| compound | symmetry | system | theory | result | experimental value |
|---|---|---|---|---|---|
| lithium nickel oxide LiNiO2 | C2/m, no. 12 | - | r²SCAN+U | volume per atom 8.4 Å^3/atom | - |
| K2ZnPo2 | Ibam, no. 72 | - | r²SCAN+rVV10 shifted to the HSE06 gap | refractive index n (λ → ∞) 2.42; electronic contribution to the dielectric constant 5.84; index of refraction n for 589 nm light 2.82; optical birefringence (λ → ∞) 0.142; double refraction for 589 nm light 0.182; direct-transition absorption onset at α = 1 × 10⁴ cm⁻¹ 2.09 eV | - |
| Ta3VC2 | Pm | - | PBEsol+DMFT | largest lasting magnetic moment of any d shell in the paramagnetic regime 0.113 μB; maximum equal-time d-shell moment 1.779 μB; m*/m_band 1.098 | - |
| C10H10Cl2HgN6O2 | P-1, no. 2 | under an applied pressure of 1.5 GPa | HSE06+D3(BJ) | computed minimum direct band gap 3.442 eV | - |
| CsMn2PuCl8 | R-3 | - | r²SCAN+U | distance to the convex hull 74 meV atom⁻¹; D_calc 3.52 g/cm^3 | - |
| Cs2MoI2Cl4 | I4/mmm, no. 139 | - | r²SCAN+U+rVV10 | avg. Bader charge (Cs) 0.86 e; avg. Bader charge (Mo) 1.81 e; avg. Bader charge (I) -0.50 e; avg. Bader charge (Cl) -0.63 e | - |
| thallium actinium iodide TlAcI | R-3m, no. 166 | for T = 600 K | r²SCAN+rVV10 | κ_L ∥ a (within one 100 nm grain) 1.0 W/(m K); lattice thermal conductivity κ_L of an individual 100 nm crystallite along the b axis 1.0 W/(m K); c-axis lattice thermal conductivity of a single 100 nm grain 0.23 W/(m K) | - |
| Bi4GeSe7 | P-3m1, no. 164 | - | r²SCAN+rVV10 | pressure coefficient of the highest-frequency mode 3.0 cm-1/GPa; −∂ln ν/∂ln V for the topmost phonon mode 0.54; minimum mode Grüneisen parameter for frequencies at or above 50 cm-1 0.2; B 33 GPa | - |
| ordered Hf0.5Ti0.5Au | C2/m, no. 12 | - | r2SCAN | unit-cell parameter a 9.366 Å; lattice constant b 6.261 Å; length of lattice vector c 6.795 Å; D_calc 14.20 g/cm^3; average nearest-neighbor distance 2.848 Å; conventional unit cell angle β 133.3 deg | - |
| intermetallic SrAg5In | I-4m2, no. 119 | - | HSE06 | electronic DOS in a window of about ±0.2 eV centered on the Fermi energy 0.291 states/eV per atom | - |
| molybdenum aluminum oxide MoAlO4 | Cmmm, no. 65 | cell parameters taken from MoInO4 | r²SCAN+rVV10 | largest single-site spin moment (m_max) 0.949 μB | - |
| BiRuTe | P21/c | - | r2SCAN | electron effective mass along the b axis 0.33 m0; electron m* at 4° relative to [10−1] 0.43 m0; electron m* at 3° relative to [101] 1.6 m0 | - |
| rubidium barium magnesium chloride Rb3BaMg2Cl9 | P-3m1, no. 164 | - | r²SCAN+rVV10 | in-plane (ab) hole effective mass 2.2 m0; hole mass parallel to the c-axis 6.3 m0 | - |
| MnAl2VS5 | Pm | - | r2SCAN | volume per atom 19.8 Å^3/atom | - |
| CrMoSe2S2 | Pmc21 | - | r²SCAN+rVV10 | D_calc 5.41 g/cm^3; energy relative to the most stable decomposition products 135 meV atom⁻¹; cohesion energy 4.25 eV/atom | - |
| CaScPt2Al | I-4m2 | - | r2SCAN | average Bader volume of Ca 14.2 Å3; average Bader volume of Sc 10.9 Å3; average Bader volume of Pt 33.8 Å3; average Bader volume of Al 9.4 Å3 | - |
| zinc beryllium telluride Zn3BeTe4 | P-43m, no. 215 | - | GW (G0W0@r²SCAN) | computed smallest valence-to-conduction band separation at the same k-point 3.16 eV; spectral weight of the quasiparticle peak at the VBM 0.79; renormalisation factor Z at the conduction-band minimum 0.80; computed SOC-corrected band gap 2.88 eV; computed minimum vertical band gap in the presence of SOC 2.88 eV | - |
| P42/mnm GeO2(100) on C2/c LuNbO4(010) | - | - | r²SCAN+rVV10 | separation work 0.238 J m⁻²; shortest nearest-neighbor distance across the interface 2.66 Å; interface dipole barrier -0.0418 eV | - |
| calcium copper zinc phosphide Ca2CuZn2P3 | P6_3/mmc, no. 194 | hydrogen in an interstitial position, Δμ at the growth limit of lowest defect ΔH_f | r²SCAN with HSE06 band edges | formation energy at the VBM for charge state +1 1.68 eV; formation energy at the VBM for charge state 0 1.52 eV; formation energy at the VBM for charge state -1 1.53 eV | - |
| CsRb4I4Cl | Immm, no. 71 | - | PET-OMAD-S (machine-learned potential) | heat of formation -1.68 eV/atom | - |
| BaTe | Pm-3m | at 6 GPa | r²SCAN+D3(BJ) | volume per atom 33.2 Å^3/atom | BaTe (Fm-3m) at ambient pressure: volume 42.62 Å³/atom (diffraction) |
| vanadium cobalt boride V2Co21B6 | Fm-3m, no. 225 | - | r2SCAN | rms vibrational amplitude of vanadium along a single axis at T = 298 K 0.067 Å; rms vibrational amplitude of cobalt along a single axis at T = 298 K 0.061 Å; rms vibrational amplitude of boron along a single axis at T = 298 K 0.069 Å | - |
| intermetallic Ag3ZnIn2 | C2/c, no. 15 | - | r2SCAN | V_zz at the Zn nucleus -3.36 ×10²¹ V/m²; Zn quadrupolar asymmetry parameter η_Q 0.95; size of the Zn NMR quadrupolar coupling C_Q 9.91 MHz; highest Zn NQR frequency 2.64 MHz; V_zz at the In nucleus 6.84 ×10²¹ V/m²; In quadrupolar asymmetry parameter η_Q 0.55 | - |
| OsN3F2 | P-1, no. 2 | - | r²SCAN+rVV10 | D_calc 4.99 g/cm^3; energy relative to the most stable decomposition products 58 meV atom⁻¹; cohesion energy 4.87 eV/atom | - |